r2SCAN predicts that triclinic In4AlGaP4Sb2 (P1, triclinic) (fixed In4AlGaAs4Sb2 cell) has a lowest optical phonon at the zone centre (negative if imaginary) of 52.29 cm⁻¹. r2SCAN predicts that monoclinic Au2In2Ga (P2_1/m, monoclinic) has a mean Bader basin volume (Au) of 26.6 Å³, a mean Bader basin volume (In) of 21.0 Å³ and a mean Bader basin volume (Ga) of 19.1 Å³. r2SCAN gives RhPtCuIn (F-43m) an absorption of a small sphere in water (400 to 700 nm) of 18 μm²/μm³ and an absorption of a small sphere in water (700 to 1350 nm) of 5.3 μm²/μm³. r²SCAN+rVV10 predicts that tetragonal InSb (P4_2/mnm, tetragonal) has an electron mass (in the ab plane) of 0.022 m_e and an electron mass (along c) of 0.023 m_e. Experimentally, InSb (F-43m) has an electron mass of 0.014 m_e. Experimentally, InSb (phase not stated) has an electron mass of 0.014 m_e (298 K, Γ valley). HSE06 predicts that La2PdGa (P4/mmm) has a density of states within about 0.2 eV of the Fermi level of 0.496 states/eV per atom and a mean Fermi velocity of 4.591 10⁵ m/s. r²SCAN+rVV10 predicts that orthorhombic BaZnCl4 (Pnna, orthorhombic) has a rms displacement along one axis at 0 K (Ba) of 0.044 Å, a rms displacement along one axis at 0 K (Zn) of 0.054 Å and a rms displacement along one axis at 0 K (Cl) of 0.066 Å. r2SCAN predicts that trigonal ZnGa4Al7 (P-3m1, trigonal) has an elastic constant (C11) of 111 GPa, an elastic constant (C12) of 67.6 GPa, an elastic constant (C13) of 63.1 GPa, an elastic constant (C33) of 108 GPa, an elastic constant (C44) of 15.1 GPa and an elastic constant (C14) of 1.1 GPa. r²SCAN with HSE06 band edges gives the O self-interstitial in Ruddlesden-Popper Ca3Ti2O7 a transition level above valence band (+2/+1) of 0.63 eV, a transition level below conduction band (+2/+1) of 3.43 eV, a transition level above valence band (+1/0) of 0.96 eV, a transition level below conduction band (+1/0) of 3.10 eV, a transition level above valence band (0/-2) of 2.69 eV and a transition level below conduction band (0/-2) of 1.37 eV.